CeS [Fm-3m]; vdW-DF-cx; site-resolved spin magnetic moment of Ce 0.00 Bohr magnetons [observed: ordered moment 0.57 μB (for Ce)]
monoclinic K3Pr2HoSe6 [C2/m]; r2SCAN+rVV10; Ho–Se nearest-neighbor distance 2.88 angstrom; Pr–Se nearest-neighbor distance 2.98 angstrom; K–Se nearest-neighbor distance 3.26 angstrom
monoclinic Ag2V2O7 [C2/m]; r2SCAN; conduction-band effective mass along b 0.72 mₑ; electron effective mass me* at 4° from the (001) normal 2.4 mₑ; electron mass 4° off the a-axis 8.1 mₑ
tetragonal La2BeGa2O7 [P-42_1m]; r2SCAN; valence-band separation Ev1 − Ev2 0.00 eV
trigonal YOF, interstitial ruthenium atom (Ru_{i}); r2SCAN with HSE06 band edges; N_unpaired (q = -2) 0.00
ZrRuAl2 [P4/mmm]; r2SCAN; mean Bader basin volume V_Bader of Zr 17.7 Å³; mean Bader basin volume V_Bader of Ru 25.6 Å³; mean Bader basin volume V_Bader of Al 10.7 Å³
orthorhombic PbCl2 (100) grown on cubic CdTe (100); r2SCAN+rVV10 with HSE06 band edges; VBO (PbCl2 relative to CdTe) -2.05 eV; CBO (PbCl2 relative to CdTe) 0.913 eV
orthorhombic NiGeAs [Pmn2_1]; r2SCAN; mean Bader charge on nickel atoms -0.07 e; mean Bader charge on germanium atoms 0.25 e; mean Bader charge on arsenic atoms -0.18 e
rhombohedral Na2PtBr6 [R-3]; HSE06; calculated Eg 2.61 eV
C8H8CoN4O2S2 [P21/c]; r2SCAN+rVV10; interlayer distance in the bulk crystal 7.08 angstrom; distance of closest approach between atoms of different layers 2.44 angstrom
Lu5Si3/AlGaAs2 (001); r2SCAN; areal energy density of the interface -0.36 J/m²
orthorhombic BaLaGaO4 [P2_12_12_1]; r2SCAN; magnetization M 0.00 μB/atom
tetragonal Mg2NiIr [P4/mmm]; r2SCAN; N(EF) with SOC 0.38 per eV per atom; binding energy per atom relative to free atoms (SOC included) 3.83 eV/atom
trigonal SrPdAsO6 [P312]; r2SCAN; N(EF) 0.32 per eV per atom
PdTeO4 [P21/c]; HSE06; calculated Eg 1.21 eV
tetragonal MgGa6 [P4/nbm]; r2SCAN; electron occupation of the 4s subshell per gallium atom 1.1; Ga 4s-band center vs. EF (occupied states) -6.16 eV; electron occupation of the 4p subshell per gallium atom 2.1; Ga 4p-band center vs. EF (occupied states) -3.84 eV
tetragonal HfRh5P [P4/mmm]; r2SCAN; interband ε2 at 3 eV 20; interband ε2 at 5 eV 13
monoclinic ZrSCl3 [P2/c]; r2SCAN+rVV10; electron occupation of the 4d subshell per zirconium atom 2.5; electron occupation of the 3p subshell per sulfur atom 4.2; sulfur 3p band centre (filled states only, valence band top at zero) -2.75 eV; electron occupation of the 3p subshell per chlorine atom 5.4; chlorine 3p band centre (filled states only, valence band top at zero) -2.73 eV
tetragonal AgVF6 [P4_2/mcm], holes in the valence band; HSE06 + SOC (remark: The holes are so heavy that they may hop rather than move in bands, which the calculation assumes); thermoelectric power at 600 K and a carrier density of 1e+18 cm⁻³ 810 μV/K; thermoelectric power at 600 K and a carrier density of 1e+19 cm⁻³ 611 μV/K; thermoelectric power at 600 K and a carrier density of 1e+20 cm⁻³ 413 μV/K; thermoelectric power at 600 K and a carrier density of 1e+21 cm⁻³ 216 μV/K
trigonal Ga3As2Sb [P31m]; SCAN+rVV10; calculated energy of the lowest unoccupied state relative to the highest occupied state 0.000 eV
rhombohedral LaAu3F12 [R-3c], (10-11) facet, F termination above F and F, from the bulk band edges; HSE06; surface ionization energy 10.45 eV
Hf2ZrTaTi8 [C2/m]; r2SCAN; DOS within ~0.4 eV of EF 1.057 states/eV per atom; highest zone-center phonon frequency of the computed cell 273.3 cm-1; formation energy referenced to the Immm phases of HfZrTi4 and HfTaTi4 4.054 meV/atom
tetragonal Nb5Mo4Zn [P4/mmm]; r2SCAN; bulk modulus K 208 GPa
UAs [Fm-3m]; PBEsol; ΔHf -0.57 eV/atom [observed: formation enthalpy -234.3 kJ/mol (298.15 K, National Bureau of Standards selected thermochemical value)]